Simulation summary

compound & space group & functional & result & expt. \\
\hline
LuCoAl & R-3m & DFT-r2SCAN & mass density 8.59 g/cm^3; crystal binding energy relative to isolated atoms 4.59 eV atom⁻¹; N(E$_{F}$) 0.59 per eV per atom & - \\
Be & Pnma & DFT-r2SCAN & cell volume per atom 8.0 Å³/atom & Be (P63/mmc): volume = 8.11 Å³/atom (diffraction) \\